Computed values

PET-OMat-S (machine-learned potential) run on hexagonal LiO (P63/mmc), +1.6% biaxial strain in the (0001) plane finished: average volume per atom = 8.5 A^3/atom [measured: unstrained LiO (P63/mmc): volume 8.47 Å³/atom (diffraction)]